Computed values

[r2SCAN] V5B6 (Cmmm, orthorhombic): bulk modulus K = 292 GPa
[r2SCAN] Be3WN4 (I-42m, tetragonal): bulk modulus K = 191 GPa
[r2SCAN+rVV10] Cu2MoTe4 (I-42m, tetragonal): bulk modulus K = 27 GPa
[r2SCAN] BaPb2IF5 (P4/nmm, tetragonal): bulk modulus K = 39 GPa
[r2SCAN+U] AgZnNi2F8 (C2/m, monoclinic): bulk modulus K = 109 GPa
[r2SCAN] AgZn7Al4 (P-3m1, trigonal): bulk modulus K = 90 GPa
[r2SCAN] Ba3Ta2O7 (I4/mmm, tetragonal): bulk modulus K = 148 GPa
[r2SCAN] MgCu2Ga (P63/mmc): bulk modulus K = 97 GPa
[LDA] BaGaAs (P3m1): bulk modulus K = 47 GPa
[r2SCAN] BaGa2H (P3m1, trigonal): bulk modulus K = 43 GPa
[r2SCAN+U] ZnMnF4 (C2/c): bulk modulus K = 68 GPa
[r2SCAN] CrMn2B6 (Immm, orthorhombic): bulk modulus K = 329 GPa
[r2SCAN] IrPd2 (Cmcm, orthorhombic): bulk modulus K = 240 GPa
[r2SCAN] CuAgZn2 (P4/mmm): bulk modulus K = 120 GPa
[r2SCAN+rVV10] GeSiS3 (P21/c): bulk modulus K = 21 GPa
[r2SCAN+rVV10, Reuss's bound, as under hydrostatic pressure] YBCO (Ba2YCu3O7): bulk modulus K = 129 GPa [lab value: bulk modulus 125 GPa (adiabatic; optimal oxygen content, O7-δ)]
[r2SCAN] BiZnVO5 (P21/c): bulk modulus K = 73 GPa
[r2SCAN+U] SrNiRu2O8 (C2/m): bulk modulus K = 43 GPa
[r2SCAN+rVV10] rhombohedral bismuth(III) telluride (R-3m, rhombohedral): bulk modulus K = 29 GPa [lab value: bulk modulus 32.5 GPa (alpha, rhombohedral tetradymite)]
[r2SCAN] P2Te2O9 (Cc, monoclinic): bulk modulus K = 60 GPa
[r2SCAN] YZrZn3 (Cmcm): bulk modulus K = 89 GPa
[r2SCAN] AuCu3-type YPt3: bulk modulus K = 186 GPa
[r2SCAN] WMo (Cmmm): bulk modulus K = 296 GPa
[r2SCAN] Ac (Fm-3m): bulk modulus K = 22 GPa